{"compound": "AlFeLa2O6", "space_group": "R-3", "method": "derived from r2SCAN+U and from harmonic phonons (PBEsol)", "harmonic volumetric lattice heat capacity CV/V at 298 K (PBEsol) [MJ/(m³·K)]": 2.85}
{"compound": "3C-Ag", "system": "external pressure of 3 GPa", "method": "SCC-DFTB (tight binding)", "mean atomic volume [Å^3/atom]": 18.7, "observed": "Ag (Fm-3m) at ambient pressure: volume 17.06 Å³/atom (diffraction)"}
{"compound": "BiYCl6", "space_group": "P-3", "method": "PBEsol, harmonic", "softest optical mode frequency at q = 0 in GGA-PBEsol (negative if unstable) [cm-1]": 56, "GGA-PBEsol frequency of the top Gamma-point phonon excluding the LO shift [cm-1]": 256, "lowest phonon frequency at cell-doubling q-points (PBEsol, negative if imaginary) [cm-1]": 27, "most negative phonon frequency (PBEsol, 0 if no imaginary modes) [cm-1]": 0, "PBEsol highest phonon frequency ω_max [cm-1]": 268, "mean vibrational frequency calculated with the PBEsol functional [cm-1]": 158}
{"compound": "CrSm2O6", "space_group": "C2/c", "method": "DFT (PBE)", "remark": "4f levels left out", "computed VBM–CBM gap [eV]": 1.83}
{"compound": "TaSiICl7", "space_group": "Pm", "method": "HSE06 hybrid DFT", "computed VBM–CBM gap [eV]": 2.28}
{"compound": "monoclinic CrCl3", "system": "freestanding sheet, 2-layer-thick film", "method": "vdW-DF", "cleavage energy Ecl [J/m^2]": 0.30}
{"compound": "Rb2SiF6", "space_group": "P-3m1", "method": "DFT (PBEsol)", "high-frequency dielectric constant ε∞": 2.08, "lowest optical phonon frequency at Γ [cm-1]": 63, "ω_max(Γ) with LO–TO splitting [cm-1]": 775}
{"compound": "TiMnK2Se4", "space_group": "I-4", "method": "r2SCAN meta-GGA", "net magnetic moment μ [μB per atom]": 0.00}
{"compound": "alpha-GaPO4", "space_group": "P3121", "method": "r2SCAN, static, by perturbation theory", "powder-averaged static SHG coefficient [pm/V]": 0.65, "maximum static SHG coefficient for parallel polarizations [pm/V]": 0.94}
{"compound": "GaMgLa", "space_group": "P-62m", "method": "r2SCAN meta-GGA", "mean atomic volume [Å^3/atom]": 25.6, "observed": "volume 25.56 Å³/atom (diffraction)"}
{"compound": "Hg3Sr2Ba", "space_group": "P-3m1", "method": "DFT (PBEsol)", "mean density of states in a window of roughly ±0.4 eV centred on EF [states/eV per atom]": 0.677, "polycrystalline shear modulus in the Voigt-Reuss-Hill approximation [GPa]": 16.61, "Hill-averaged Young's modulus [GPa]": 42.35, "highest Γ-point phonon frequency of the simulation cell [cm-1]": 103.8, "enthalpy of mixing ΔH_mix from the Pm-3m end members SrHg and BaHg [meV/atom]": 5.970, "ν_VRH": 0.275}
{"compound": "AgCoS2", "space_group": "R-3m", "method": "DFT (PBEsol)", "mean atomic volume [Å^3/atom]": 16.5}
{"compound": "Al2Ca3Ge2", "space_group": "Immm", "method": "r2SCAN meta-GGA", "net magnetic moment μ [μB per atom]": 0.00}
{"compound": "Ag3PO4", "space_group": "P-43n", "method": "r2SCAN meta-GGA", "density [g/cc]": 6.37, "cohesive energy Ec [eV/atom]": 4.14, "observed": "density 6.37 g/cm³ (cubic, 298 K)"}
{"compound": "BiTlTe2", "space_group": "R-3m", "method": "DFT-LDA", "mean atomic volume [Å^3/atom]": 32.3}
{"compound": "InMo2Ti3", "space_group": "P4/mmm", "method": "anisotropic Eliashberg theory in PBEsol", "anisotropic Eliashberg Tc [K]": 3.5}